Calculated properties

Li [Im-3m, #229] was studied in GGA-PBEsol, where its mean Grüneisen parameter at 300 K equals 0.786, its heat capacity at constant pressure at 300 K equals 23.48 J/(mol K) and its entropy at 298.15 K equals 27.28 J/(mol K). In the lab, it shows a Grüneisen parameter of 0.878 (295 K, measured P-V-T equation of state), a heat capacity of 24.8 J/(mol K) (298.15 K, evaluated compilation) and a standard entropy of 29.1 J/(mol K) (298.15 K, evaluated compilation).